Simulation summary

According to r2SCAN+U, LuFe2O4 (P1) has a Js of 0.045 T. Experimentally, LuFe2O4 (R-3m) has a net moment of 0.414 μB/atom (a saturated moment, from the magnetisation). According to r2SCAN+rVV10, thortveitite-type Mg2As2O7 (C2/m) has a density of 4.00 g/cm3, an energy relative to the most stable decomposition products of 7 meV atom⁻¹ and a cohesive energy of the solid of 4.79 eV per atom. Measurements on it find a density of 3.982 g/cm³ (thortveitite type, directly measured density). At the r²SCAN level, Co4RhPd (F-43m) shows an average Co Bader charge of 0.16 e, an average Rh Bader charge of -0.31 e and an average Pd Bader charge of -0.34 e. According to r²SCAN, Ti2Co3In (P-3m1) (remark: metallic, and in good metals electrons carry most of the heat) has a K/G of 1.75, a speed of sound (longitudinal) of 5.98 km/s, a transverse elastic wave velocity vt of 3.40 km/s, a mean acoustic wave velocity of 3.78 km/s, a θ_Debye of 471 K and a minimal lattice thermal conductivity (k_min) of 1.2 W/m-K. At the r²SCAN level, Mn2Yb (Ama2, no. 40) shows a N_5d(EF) of Yb in states/(eV·Yb atom) of 0.80, a N_4f(EF) of Yb in states/(eV·Yb atom) of 0.82 and a N_3d(EF) of Mn in states/(eV·Mn atom) of 0.51. At the HSE06 with spin–orbit coupling level, positive charge carriers (holes) in AlInZnTe3Se (P1, no. 1) shows a peak thermoelectric power factor per relaxation time at 300 K of 10 ×10¹⁰ W/(m K² s), a peak thermoelectric power factor per relaxation time at 600 K of 31 ×10¹⁰ W/(m K² s) and a peak thermoelectric power factor per relaxation time at 900 K of 50 ×10¹⁰ W/(m K² s). According to r²SCAN, Cs2H2As2O7 (C2/c) has an occupation n_5p per Cs atom of 6.0, a VBM-referenced center of mass of the occupied Cs 5p partial DOS of -5.65 eV, an occupation n_1s per H atom of 0.4, a VBM-referenced center of mass of the occupied H 1s partial DOS of -6.32 eV, an occupation n_4s per As atom of 0.5 and a VBM-referenced center of mass of the occupied As 4s partial DOS of -8.17 eV. According to r²SCAN, Mo5N4 (P-31m, no. 162) has a density of 8.75 g/cm3, an energy relative to the most stable decomposition products of 49 meV atom⁻¹, a cohesive energy of the solid of 5.69 eV per atom and a density of states at the Fermi level of 0.34 per eV per atom.